| Compound | Symmetry | Case | experimental value | Functional | Remark | Volume per atom [Å3/atom] |
|---|---|---|---|---|---|---|
| BaSrCu2S2F2 | P4mm | - | - | vdW-DF2 | - | 19.7 |
| rhombohedral Ca₂BiTaO₆ | R3̄ | - | - | DFT (r2SCAN) | - | 14.1 |
| rhombohedral cadmium chloride (CdCl₂) | R3̄m | - | volume = 24.94 Å³/atom (diffraction) | r²SCAN0 | - | 26.2 |
| cubic Rb₂AgEuCl₆ | Fm3̄m | - | - | r²SCAN+rVV10 | - | 29.9 |
| orthorhombic lanthanum diselenide (LaSe₂) | Immm | - | - | PET-OMat-S (machine-learned potential) | - | 29.9 |
| tetragonal RuPdGa₂ | P4/mmm | - | - | DFT (r2SCAN) | - | 13.9 |
| LaBiSnO6 | P-31c | - | - | DFT (r2SCAN) | - | 15.0 |
| tetragonal Hf₂NbAg | P4/mmm | - | - | r²SCAN+rVV10 | - | 19.6 |
| orthorhombic AuIn₄S₃ | Pmmn | - | - | r²SCAN+rVV10 | - | 24.2 |
| Y6Cu2Au | Immm | - | - | DFT (r2SCAN) | - | 25.4 |
| rhombohedral Ti₃Pd₄ | R3̄ | - | - | DFT (r2SCAN) | - | 15.5 |
| triclinic Ba(NH₃)₂S₂ | P1̄ | - | - | r²SCAN+rVV10 | - | 12.9 |
| SrIn2SnO6 | R-3 | +1% biaxial strain in the (0001) plane | - | SevenNet-l3i5 (machine-learned potential) | - | 16.4 |
| trigonal PbBiPO₆ | P312 | - | - | DFT (LDA) | - | 13.5 |
| tetragonal ZnFeSe₂ | P4̄m2 | - | - | rVV10 | not the ground state | 22.5 |
| rhombohedral In₂Al₅Sb₆As | R3m | (0001) biaxial strain, ε = -1.5% | - | r²SCAN-L | - | 29.4 |